{"formula": "Y6Co2Ga", "sg": "Immm", "xc": "r2SCAN meta-GGA", "largest on-site spin moment (sphere-integrated) [μ_B]": 1.16}
{"formula": "PbMnI4", "sg": "C2/m", "xc": "r²SCAN+U+rVV10", "largest on-site spin moment (sphere-integrated) [μ_B]": 4.65}
{"formula": "Ce2AcUO8", "sg": "Pmmm", "xc": "r²SCAN+U", "largest on-site spin moment (sphere-integrated) [μ_B]": 0.88}
{"formula": "La2MnScS5", "sg": "Cmc21", "xc": "r2SCAN meta-GGA", "largest on-site spin moment (sphere-integrated) [μ_B]": 3.93, "energy of the lowest competing magnetic order relative to the lowest altermagnetic order [meV per magnetic atom]": -43}
{"formula": "Ca3Cr2O7", "sg": "I4/mmm", "xc": "r²SCAN+U", "largest on-site spin moment (sphere-integrated) [μ_B]": 1.61}
{"formula": "KCoRuCl6", "sg": "C2", "xc": "r²SCAN+U+rVV10", "largest on-site spin moment (sphere-integrated) [μ_B]": 2.67}
{"formula": "Sr2MnGaO5", "sg": "Fmmm", "xc": "r²SCAN+U", "largest on-site spin moment (sphere-integrated) [μ_B]": 3.24, "mean spin-splitting energy over the uppermost 1 eV of the occupied bands [eV]": 0.019, "average spin splitting in the lowest 1 eV of unoccupied states [eV]": 0.00, "energy of the lowest competing magnetic order relative to the lowest altermagnetic order [meV per magnetic atom]": 2.6, "lab value": "Sr2MnGaO5 (Ima2): ordered moment = 3.16 μB (for Mn, neutron powder diffraction)"}
{"formula": "Rb2NaNpS4", "sg": "P2/m", "xc": "r²SCAN+rVV10", "largest on-site spin moment (sphere-integrated) [μ_B]": 2.37}
{"formula": "RbFeMo2O8", "sg": "P-3", "xc": "r²SCAN+U", "largest on-site spin moment (sphere-integrated) [μ_B]": 4.05, "lab value": "ordered moment = 3.9 μB (for Fe, 2 K, neutron diffraction)"}
{"formula": "Y6MnGe2S14", "sg": "P3", "xc": "r2SCAN meta-GGA", "largest on-site spin moment (sphere-integrated) [μ_B]": 4.24}
{"formula": "Sr4MgRu3O12", "sg": "Im-3m", "xc": "r2SCAN meta-GGA", "largest on-site spin moment (sphere-integrated) [μ_B]": 1.35}
{"formula": "KCuCl2F", "sg": "I4/mcm", "xc": "r²SCAN+U", "largest on-site spin moment (sphere-integrated) [μ_B]": 0.68, "energy of the lowest competing magnetic order relative to the lowest altermagnetic order [meV per magnetic atom]": -10}
{"formula": "Sc8Sb", "sg": "I4/mmm", "xc": "r2SCAN meta-GGA", "largest on-site spin moment (sphere-integrated) [μ_B]": 0.46, "energy of the lowest competing magnetic order relative to the lowest altermagnetic order [meV per magnetic atom]": -23}
{"formula": "WICl3", "sg": "C2/m", "xc": "r²SCAN+U+rVV10", "largest on-site spin moment (sphere-integrated) [μ_B]": 1.23}
{"formula": "Ag2V2O7", "sg": "Fdd2", "xc": "r2SCAN meta-GGA", "largest on-site spin moment (sphere-integrated) [μ_B]": 0.39, "mean spin-splitting energy over the uppermost 1 eV of the occupied bands [eV]": 0.008, "average spin splitting in the lowest 1 eV of unoccupied states [eV]": 0.010, "energy of the lowest competing magnetic order relative to the lowest altermagnetic order [meV per magnetic atom]": 6.7}
{"formula": "NpPd2Si2", "sg": "I4/mmm", "xc": "r2SCAN meta-GGA", "largest on-site spin moment (sphere-integrated) [μ_B]": 3.72}